With r2SCAN, we obtain for Fe<sub>2</sub>Ir (C2/m, #12) a cell volume per atom of 13.0 Å^3/atom.
Experiment gives unstrained MnPd3 (I4/mmm) a volume of 14.83 Å³/atom (diffraction). Calculations on D023 MnPd<sub>3</sub> (-3% biaxial strain in the (001) plane) with r2SCAN yield a cell volume per atom of 14.7 Å^3/atom.
With MACE-MPA-0 (machine-learned potential), we obtain for CoAuCuBi<sub>3</sub> (P-3m1, #164) (-0.8% biaxial strain in the (11-20) plane) a cell volume per atom of 22.3 Å^3/atom.
With PBEsol, we obtain for Lu<sub>3</sub>InS (Pm-3m, #221) a cell volume per atom of 24.2 Å^3/atom.
With TM, we obtain for Y2NP (P4/nmm) (at 2 GPa) a cell volume per atom of 19.4 Å^3/atom.
Calculations on Sn<sub>4</sub>PSe<sub>3</sub> (P2/c, #13) with r2SCAN+rVV10 yield a cell volume per atom of 25.2 Å^3/atom.
When unstrained SnTe (Fm-3m) is measured, the volume is 31.11 Å³/atom (diffraction). Calculations on NaCl-type tin telluride (-2.4% uniaxial strain along [001]) with PBEsol yield a cell volume per atom of 30.4 Å^3/atom.
With r2SCAN, we obtain for Hf<sub>2</sub>Co<sub>2</sub>Al (Immm, #71) a cell volume per atom of 15.5 Å^3/atom.
With PBEsol, we obtain for AuB (Fmmm, #69) a cell volume per atom of 14.1 Å^3/atom.
With r2SCAN, we obtain for Dy2GeO5 (C2/c) a cell volume per atom of 14.0 Å^3/atom.
Calculations on Pb<sub>4</sub>Ge<sub>3</sub>Si<sub>3</sub> (Imm2, #44) with MACE-MPA-0 (machine-learned potential) yield a cell volume per atom of 29.1 Å^3/atom.
Calculations on Ba<sub>2</sub>Ti<sub>6</sub>O<sub>11</sub>N<sub>2</sub> (Cm, #8) with r2SCAN yield a cell volume per atom of 12.8 Å^3/atom.
With r2SCAN, we obtain for Mg<sub>8</sub>Ag (I4/mmm, #139) a cell volume per atom of 21.4 Å^3/atom.
Calculations on C<sub>11</sub>H<sub>11</sub>N<sub>3</sub>S<sub>2</sub> (P-1, #2) with r2SCAN+rVV10 yield a cell volume per atom of 10.2 Å^3/atom.
With r2SCAN+rVV10, we obtain for TlAsO<sub>4</sub> (thallium(III) arsenate) (Cmcm, #63) a cell volume per atom of 13.7 Å^3/atom.
Measurements on Ba2Cu2ThS5 (C2/m) find a volume of 23.49 Å³/atom (100 K, diffraction). Calculations on Ba<sub>2</sub>Cu<sub>2</sub>ThS<sub>5</sub> (C2/m, #12) with r2SCAN yield a cell volume per atom of 24.0 Å^3/atom.
With MS2, we obtain for Pt<sub>3</sub>CuAl<sub>4</sub> (Pmmm, #47) a cell volume per atom of 14.0 Å^3/atom.
Calculations on Y<sub>3</sub>Sc<sub>2</sub>GaN<sub>6</sub> (C2/m, #12) with MACE-MPA-0 (machine-learned potential) yield a cell volume per atom of 13.0 Å^3/atom.
With r2SCAN+rVV10, we obtain for Ag2SiTe2S (Cmc21) a cell volume per atom of 26.4 Å^3/atom.
Calculations on Ag2CoSiTe4 (I-4) with HSE06 (remark: not the ground state) yield a cell volume per atom of 29.8 Å^3/atom.
With r2SCAN, we obtain for ZrTaAlC (P-3m1) a cell volume per atom of 15.7 Å^3/atom.
With r2SCAN, we obtain for BaSr<sub>6</sub>Ga<sub>4</sub>HfTa<sub>4</sub>O<sub>24</sub> (P1, #1) a cell volume per atom of 12.7 Å^3/atom.
With r2SCAN+rVV10, we obtain for RbPuVS<sub>4</sub> (P2<sub>1</sub>/m, #11) a cell volume per atom of 25.7 Å^3/atom.
With r2SCAN, we obtain for SrAuScS3 (P21/m) a cell volume per atom of 21.9 Å^3/atom.